{"compound": "monoclinic SrLa2CuO5", "space_group": "C2/m, No. 12", "method": "r²SCAN", "calculated bandgap [eV]": 1.06}
{"compound": "B-Ta2O5", "space_group": "C2/c, No. 15", "system": "under uniaxial strain of -4.5% in the [100] direction, other dimensions fixed", "experiment": "unstrained Ta2O5 (phase not stated): band gap 3.9 eV", "method": "GW (G₀W₀@r2SCAN)", "calculated bandgap [eV]": 5.00}
{"compound": "monoclinic RbKNaCl3", "space_group": "P21/m, No. 11", "method": "r2SCAN+rVV10", "calculated bandgap [eV]": 5.22}
{"compound": "trigonal Mg3Zn5S5Te3", "space_group": "P3m1, No. 156", "method": "TASK", "calculated bandgap [eV]": 1.73}
{"compound": "cubic double perovskite Sr2AlNbO6", "method": "PBE0", "calculated bandgap [eV]": 5.37}
{"compound": "hexagonal CoMoN2", "space_group": "P63/mmc, No. 194", "system": "in the CdMoN2 lattice", "method": "optPBE-vdW", "calculated bandgap [eV]": 0.00}
{"compound": "BaLa4S5", "space_group": "C2/m", "method": "HSE", "calculated bandgap [eV]": 0.00}
{"compound": "GaRhO4", "space_group": "P21/c", "method": "HSE", "calculated bandgap [eV]": 0.97}
{"compound": "tetragonal BaAg3Au", "space_group": "I4mm, No. 107", "method": "r²SCAN", "calculated bandgap [eV]": 0.00}
{"compound": "monoclinic Ga6NPAs4", "space_group": "Pm, No. 6", "method": "MS2", "calculated bandgap [eV]": 0.00}
{"compound": "monoclinic Ba2BiTaO6", "system": "-3% biaxial strain parallel to (010)", "experiment": "Ba2BiTaO6 (R-3): band gap 3.2 eV (film, 40 nm, optical absorption)", "method": "CAM-B3LYP", "calculated bandgap [eV]": 6.32}
{"compound": "Sr5BiPO2", "space_group": "Cm", "method": "HSEsol", "calculated bandgap [eV]": 1.56}
{"compound": "tetragonal Cu2InBS4", "space_group": "I-4, No. 82", "method": "r²SCAN", "calculated bandgap [eV]": 1.56}
{"compound": "rhombohedral Cd4Zn3Se7", "space_group": "R3m, No. 160", "system": "in the Cd4Zn3S7 lattice", "method": "revPBE0+SOC", "calculated bandgap [eV]": 2.53}
{"compound": "Y4ZrIn5", "space_group": "P4/mmm", "method": "r²SCAN", "calculated bandgap [eV]": 0.00}
{"compound": "triclinic C8H16N2O8S2", "space_group": "P-1, No. 2", "system": "uniaxial strain ε = -1.5% along [001]", "method": "vdW-DF-cx", "calculated bandgap [eV]": 3.27}
{"compound": "monoclinic IrCuCdH6", "space_group": "C2, No. 5", "method": "HSE", "calculated bandgap [eV]": 1.88}
{"compound": "monoclinic SrCa3Sn2O8", "space_group": "Pm, No. 6", "method": "DFT-LDA", "calculated bandgap [eV]": 2.68}
{"compound": "rhombohedral Cd3MgSeTe3", "space_group": "R3m, No. 160", "method": "r2SCAN0", "calculated bandgap [eV]": 2.27}
{"compound": "tetragonal BaSe3", "space_group": "P-421m, No. 113", "system": "at p = 1 GPa", "experiment": "BaSe3 (P-421m) at ambient pressure: band gap 1.6 eV (powder, optical absorption edge)", "method": "HSE", "calculated bandgap [eV]": 1.95}
{"compound": "triclinic C38H28N2O8", "space_group": "P-1, No. 2", "method": "HSE", "calculated bandgap [eV]": 3.49}
{"compound": "Ta2PtSiGe", "space_group": "I4/m", "method": "N12", "calculated bandgap [eV]": 0.00}
{"compound": "triclinic C18H28N2O2", "space_group": "P-1, No. 2", "method": "HSE", "calculated bandgap [eV]": 4.24}
{"compound": "orthorhombic Zr4CN3", "space_group": "Cmmm, No. 65", "method": "MS0", "calculated bandgap [eV]": 0.00}